Computed values

* SnSi6C (P-42m), -2.4% biaxial strain in the (001) plane: GGA-PBEsol volume 18.0 Å³/atom
* SrCuZnAs2 (No. 119): GGA-PBEsol volume 19.8 Å³/atom
* geikielite (MgTiO3) (R-3): PET-OMat-S (machine-learned potential) volume 10.5 Å³/atom; vs experimental value: volume = 10.25 Å³/atom (diffraction)
* MgSn8 (No. 139): r2SCAN meta-GGA volume 26.4 Å³/atom
* face-centered cubic gold: HSE06 hybrid DFT volume 17.6 Å³/atom; vs experimental value: volume = 16.88 Å³/atom (293 K, diffraction)
* Sr3Ti2PbO9 (No. 164): MACE-MPA-0 (machine-learned potential) volume 13.3 Å³/atom
* LaY5P6 (No. 12): r2SCAN meta-GGA volume 23.8 Å³/atom
* Ca2GdYLi4Pb4 (C2/m): PET-OMat-S (machine-learned potential) volume 25.6 Å³/atom
* Ca2InCuP2 (No. 187): DFT-LDA volume 20.1 Å³/atom
* Ca2PtInO6 (No. 14): r2SCAN meta-GGA volume 12.2 Å³/atom
* Cu7Ag (No. 65): r2SCAN meta-GGA volume 12.2 Å³/atom
* MgAs2O6 (P-31m): vdW-DF-C09 volume 10.4 Å³/atom
* AlZr4S8 (No. 216): r2SCAN meta-GGA volume 21.7 Å³/atom
* PbSnS2 (No. 166): r2SCAN meta-GGA volume 25.6 Å³/atom
* potassium dichloroargentate (KAgCl2) (No. 63): r2SCAN+rVV10 volume 26.7 Å³/atom
* ThZrTiO6 (No. 8): MACE-MPA-0 (machine-learned potential) volume 14.3 Å³/atom